delta-Pd2Al3 in P-3m1 by r²SCAN, for its lowest face -> E_surf 1.37 J/m², electron work function 4.42 eV
Fe3Si in Fm-3m, -2.4% uniaxial strain along [001] by PET-OMat-S (machine-learned potential) -> volume 11 Å³ per atom; vs measured: unstrained Fe3Si (Fm-3m): volume 11.24 Å³/atom (diffraction)